Calculated properties

breithauptite (NiSb) (space group P63/mmc) was studied in PBEsol, where its frequency of the lowest Γ-point optical mode (negative values denote imaginary frequencies) equals 133.3 cm-1, its orientation-averaged linear thermal expansion coefficient α<sub>L</sub>(300 K) equals 12.04 10⁻⁶/K, its CTE perpendicular to c at 300 K equals 11.61 10⁻⁶/K, its CTE ∥ c at 300 K equals 12.89 10⁻⁶/K, its mean Gruneisen parameter ⟨γ⟩ (300 K) equals 1.960 and its heat capacity at 300 K under constant pressure equals 49.24 J/(mol K). Measurements on NiSb (P63/mmc) find a heat capacity of 49.7 J/(mol K) (B8, 298 K).

Within LDA, L12 HfAl<sub>3</sub> (space group Pm-3m) is found to have a frequency of the lowest Γ-point optical mode (negative values denote imaginary frequencies) of 202.7 cm-1, an orientation-averaged linear thermal expansion coefficient α<sub>L</sub>(300 K) of 11.12 10⁻⁶/K, a mean Gruneisen parameter ⟨γ⟩ (300 K) of 1.673, a heat capacity at 300 K under constant pressure of 92.36 J/(mol K) and an entropy S at T = 298.15 K of 106.56 J/(mol K).

Within PET-OMAD-S (machine-learned potential), ferroelectric LiNbO<sub>3</sub> (space group R3c) is found to have a frequency of the lowest Γ-point optical mode (negative values denote imaginary frequencies) of 155.1 cm-1, an orientation-averaged linear thermal expansion coefficient α<sub>L</sub>(300 K) of 11.02 10⁻⁶/K, a mean Gruneisen parameter ⟨γ⟩ (300 K) of 1.208, a heat capacity at 300 K under constant pressure of 97.05 J/(mol K) and an entropy S at T = 298.15 K of 88.85 J/(mol K). When it is measured, the linear thermal expansion coefficient is 10 10⁻⁶/K (273 to 673 K, mean linear coefficient), the heat capacity is 94 J/(mol K) (single crystal) and the standard entropy is 85.4 J/(mol K) (hexagonal, 298 K).

LiIrGa2 (space group Fm-3m) was studied in PBEsol, where its frequency of the lowest Γ-point optical mode (negative values denote imaginary frequencies) equals 149.2 cm-1, its orientation-averaged linear thermal expansion coefficient α<sub>L</sub>(300 K) equals 12.86 10⁻⁶/K, its mean Gruneisen parameter ⟨γ⟩ (300 K) equals 1.917, its heat capacity at 300 K under constant pressure equals 94.08 J/(mol K) and its entropy S at T = 298.15 K equals 132.12 J/(mol K).

Within PET-OMAD-S (machine-learned potential), tetragonal ordered W<sub>0.5</sub>Mo<sub>0.5</sub> (space group P4/nmm) is found to have a frequency of the lowest Γ-point optical mode (negative values denote imaginary frequencies) of 132.4 cm-1, an orientation-averaged linear thermal expansion coefficient α<sub>L</sub>(300 K) of 5.242 10⁻⁶/K, a CTE perpendicular to c at 300 K of 5.231 10⁻⁶/K, a CTE ∥ c at 300 K of 5.264 10⁻⁶/K, a mean Gruneisen parameter ⟨γ⟩ (300 K) of 1.742 and a heat capacity at 300 K under constant pressure of 23.67 J/(mol K).

Within PBEsol, tetragonal LiGaS<sub>2</sub> (space group I-42d) is found to have a frequency of the lowest Γ-point optical mode (negative values denote imaginary frequencies) of 111.4 cm-1, a direction-averaged optical dielectric constant of 5.018, an orientation-averaged linear thermal expansion coefficient α<sub>L</sub>(300 K) of 8.998 10⁻⁶/K, a mean Gruneisen parameter ⟨γ⟩ (300 K) of 0.698, a heat capacity at 300 K under constant pressure of 87.00 J/(mol K) and an entropy S at T = 298.15 K of 103.00 J/(mol K). In the lab, LiGaS2 (Pna21) shows a linear thermal expansion coefficient of 8.13 10⁻⁶/K (along a, 303 to 723 K, high-temperature powder X-ray diffraction) and a heat capacity of 90.08 J/(mol K) (300 K, DSC).

Within PET-OMAD-S (machine-learned potential), LaIn3 (space group Pm-3m) is found to have a frequency of the lowest Γ-point optical mode (negative values denote imaginary frequencies) of 72.42 cm-1, an orientation-averaged linear thermal expansion coefficient α<sub>L</sub>(300 K) of 19.82 10⁻⁶/K, a mean Gruneisen parameter ⟨γ⟩ (300 K) of 2.204, a heat capacity at 300 K under constant pressure of 102.00 J/(mol K) and an entropy S at T = 298.15 K of 191.96 J/(mol K).

Within PET-OMAD-S (machine-learned potential), cooperite (PtS) (external pressure of 5 GPa) is found to have a frequency of the lowest Γ-point optical mode (negative values denote imaginary frequencies) of 105.8 cm-1, an orientation-averaged linear thermal expansion coefficient α<sub>L</sub>(300 K) of 4.233 10⁻⁶/K, a CTE perpendicular to c at 300 K of 6.820 10⁻⁶/K, a CTE ∥ c at 300 K of -0.942 10⁻⁶/K, a mean Gruneisen parameter ⟨γ⟩ (300 K) of 0.833 and a heat capacity at 300 K under constant pressure of 43.18 J/(mol K). In the lab, PtS (P42/mmc) at ambient pressure shows a heat capacity of 43.4 J/(mol K) (298.15 K).

Within PBEsol, scheelite-type ZrSiO<sub>4</sub> is found to have a frequency of the lowest Γ-point optical mode (negative values denote imaginary frequencies) of 198.5 cm-1, an orientation-averaged linear thermal expansion coefficient α<sub>L</sub>(300 K) of 4.339 10⁻⁶/K, a mean Gruneisen parameter ⟨γ⟩ (300 K) of 1.110, a heat capacity at 300 K under constant pressure of 100.32 J/(mol K) and an entropy S at T = 298.15 K of 79.32 J/(mol K). Experiment gives ZrSiO4 (zircon, I41/amd) a linear thermal expansion coefficient of 4.2 10⁻⁶/K (273 to 1273 K, mean over range), a Grüneisen parameter of 0.89 (from thermal expansion, bulk modulus and specific heat, from elastic constants), a heat capacity of 101 J/(mol K) (293 to 323 K) and a standard entropy of 20.2 cal/(mol K) (298.15 K).

Within PBEsol, wakefieldite (YVO<sub>4</sub>) is found to have a frequency of the lowest Γ-point optical mode (negative values denote imaginary frequencies) of 87.89 cm-1, an orientation-averaged linear thermal expansion coefficient α<sub>L</sub>(300 K) of 3.831 10⁻⁶/K, a mean Gruneisen parameter ⟨γ⟩ (300 K) of 0.667, a heat capacity at 300 K under constant pressure of 111.78 J/(mol K) and an entropy S at T = 298.15 K of 115.56 J/(mol K). As measured, it has a linear thermal expansion coefficient of 7.3 10⁻⁶/K and a heat capacity of 115 J/(mol K) (zircon, 298 K).

Within PBEsol, LuCu2Si2 (space group I4/mmm) is found to have a frequency of the lowest Γ-point optical mode (negative values denote imaginary frequencies) of 118.7 cm-1, an orientation-averaged linear thermal expansion coefficient α<sub>L</sub>(300 K) of 11.13 10⁻⁶/K, a mean Gruneisen parameter ⟨γ⟩ (300 K) of 1.729, a heat capacity at 300 K under constant pressure of 114.50 J/(mol K) and an entropy S at T = 298.15 K of 146.95 J/(mol K).

Within PBEsol, defect chalcopyrite HgGa<sub>2</sub>Te<sub>4</sub> is found to have a frequency of the lowest Γ-point optical mode (negative values denote imaginary frequencies) of 42.22 cm-1, an orientation-averaged linear thermal expansion coefficient α<sub>L</sub>(300 K) of 9.913 10⁻⁶/K, a mean Gruneisen parameter ⟨γ⟩ (300 K) of 0.715, a heat capacity at 300 K under constant pressure of 170.24 J/(mol K) and an entropy S at T = 298.15 K of 316.54 J/(mol K).

LiGaSi (space group F-43m) was studied in PBEsol, where its frequency of the lowest Γ-point optical mode (negative values denote imaginary frequencies) equals 277.8 cm-1, its orientation-averaged linear thermal expansion coefficient α<sub>L</sub>(300 K) equals 13.93 10⁻⁶/K, its mean Gruneisen parameter ⟨γ⟩ (300 K) equals 1.220, its heat capacity at 300 K under constant pressure equals 66.18 J/(mol K) and its entropy S at T = 298.15 K equals 74.01 J/(mol K).

Within PET-OMAD-S (machine-learned potential), trigonal Al<sub>3</sub>P<sub>2</sub>N (space group P3m1) is found to have a frequency of the lowest Γ-point optical mode (negative values denote imaginary frequencies) of 85.90 cm-1, an orientation-averaged linear thermal expansion coefficient α<sub>L</sub>(300 K) of 6.474 10⁻⁶/K, a CTE perpendicular to c at 300 K of 11.97 10⁻⁶/K, a CTE ∥ c at 300 K of -4.529 10⁻⁶/K, a mean Gruneisen parameter ⟨γ⟩ (300 K) of 0.968 and a heat capacity at 300 K under constant pressure of 119.70 J/(mol K).

Within PET-OMAD-S (machine-learned potential), NiAs-type PtSn is found to have a frequency of the lowest Γ-point optical mode (negative values denote imaginary frequencies) of 79.42 cm-1, an orientation-averaged linear thermal expansion coefficient α<sub>L</sub>(300 K) of 9.897 10⁻⁶/K, a CTE perpendicular to c at 300 K of 12.61 10⁻⁶/K, a CTE ∥ c at 300 K of 4.473 10⁻⁶/K, a mean Gruneisen parameter ⟨γ⟩ (300 K) of 1.956 and a heat capacity at 300 K under constant pressure of 49.26 J/(mol K). When it is measured, the heat capacity is 50.2 J/(mol K) (298.15 K).

Within PBEsol, half-Heusler HfPtGe is found to have a frequency of the lowest Γ-point optical mode (negative values denote imaginary frequencies) of 173.0 cm-1, a direction-averaged optical dielectric constant of 16.85, an orientation-averaged linear thermal expansion coefficient α<sub>L</sub>(300 K) of 6.699 10⁻⁶/K, a mean Gruneisen parameter ⟨γ⟩ (300 K) of 1.603, a heat capacity at 300 K under constant pressure of 72.09 J/(mol K) and an entropy S at T = 298.15 K of 105.72 J/(mol K).